For zirconium, the electron affinity is 0.43 eV. Terbium has an electron affinity of 0.13 eV. Antimony's electron affinity is 1.05 eV. The electron affinity of rhodium is 1.14 eV. Thallium's electron affinity is 0.32 eV. In the gas phase, molybdenum has an electron affinity of 0.75 eV as a free atom.